hexagonal WMoSe₄ (space group P-6m2) | HSE06 | theoretical band gap 1.69 eV [experimental value: Mo0.5W0.5Se2 (monolayer, P63/mmc): optical gap = 1.65 eV (monolayer, 12 K, photoluminescence)]
BaMg(CO3)2 (space group R-3c) | r2SCAN+rVV10 | density 3.90 g/cm³ | energy above competing phases 1 meV/atom | cohesive energy 6.03 eV/atom [experimental value: BaMg(CO3)2 (norsethite): density = 3.84 g/cm³]